Hg-site Tm (Tm_{Hg}) in ordered Hg0.25Cd0.75Te [P-4m2] was studied in HSE (remark: 4f levels left out), where its transition level above valence band (+1/0) equals 1.11 eV and its transition level below conduction band (+1/0) equals 0.00 eV.
Within r²SCAN, PtCa3NaO6 [R-3c] is found to have a magnetisation of 0.085 T and a spin polarisation at Fermi level of -95 %.
As4Se2S3 [C2/c] was studied in r2SCAN+rVV10 (remark: elastically unstable), where its elastic constant (C46) equals -0.1 GPa.
Within r2SCAN+rVV10, IrAg3Br8 [R-3m] is found to have a mean Bader basin volume (Ag) of 19.1 Å³, a mean Bader basin volume (Ir) of 15.8 Å³ and a mean Bader basin volume (Br) of 30.5 Å³.
Within r²SCAN, Co4Pt4NiRh5 [Pm] (remark: doubtful: it includes the strain energy of another functional's geometry) is found to have an energy of mixing from Co2Pt2Ni3 and Co2Pt2Rh3 in the R3m structure of -3.039 meV/atom.
Within r²SCAN, Ti4Nb3In [P4/mmm] is found to have a plasma frequency of 3.13 eV, a rms Fermi velocity of 2.57 ×10⁵ m/s, a resistivity times mean free path of 14.2 ×10⁻¹⁶ Ω m², a lowest plasma frequency of 2.99 eV, a highest plasma frequency of 3.20 eV and a resistivity times mean free path along best axis of 13.6 ×10⁻¹⁶ Ω m².
PbU4O12 [C2/m] was studied in r2SCAN+U, where its largest spin moment within a sphere equals 0.90 μB, its mean spin splitting in the top 1 eV of filled states equals 0.006 eV, its mean spin splitting in the bottom 1 eV of empty states equals 0.006 eV and its best other order less best altermagnet equals 0.1 meV per magnetic atom.
Ru2SmSi2 [I4/mmm] was studied in PBEsol+DMFT at 600 K with a fixed double counting (remark: 4f levels left out), where its magnetic ions' share of the states at the poorer edge of the gap by DMFT, taken as 0 if there is no gap or a wide band sets it equals 0.00 %.
cubic GaAs(110) with a cubic Cu3NbS4(110) overlayer was studied in r2SCAN+rVV10, where its shortest distance across equals 2.30 Å.
Within r²SCAN, SrInF5 [C2/c] is found to have a highest phonon frequency of 518 cm-1, a highest longitudinal phonon frequency at gamma of 518 cm-1, a mean phonon frequency of 252 cm-1, a Debye temperature of the mean phonon frequency of 484 K, a widest phonon gap of 0 cm-1 and a zero point energy of 46.9 meV/atom.
Experimentally, CdP2 (P43212) has a band gap of 2.02 eV (single crystal, 293 K). CdP2 (cadmium diphosphide) [Cmc21] was studied in r2SCAN+rVV10, where its computed least direct gap equals 1.04 eV.
GaNiPt2 [P4/mmm] ([001], [100] shear strain component = +4.5%) was studied in MACE-MPA-0 (machine-learned potential), where its lowest optical phonon at the zone centre (negative if imaginary) equals 80.44 cm⁻¹.
Within r²SCAN, Mg4NF5 [C2/m] is found to have an electron mass (at 15° from c) of 0.44 m_e, an electron mass (along b) of 0.48 m_e and an electron mass (at 15° from the normal to the bc plane) of 0.51 m_e.
BF3 (boron trifluoride) [Pm-3m] was studied in r²SCAN, where its net magnetic moment equals 0.0 μB/atom.
In3As2Sb [Immm] (biaxially strained by +3% in the (001) plane) was studied in PET-OMAD-S (machine-learned potential), where its volume equals 25 Å³/atom.
InCu2Sr2 [Immm] was studied in r²SCAN, where its reflectance (450 nm) equals 56 %, its reflectance (550 nm) equals 60 %, its reflectance (633 nm) equals 69 % and its reflectance (650 nm) equals 70 %.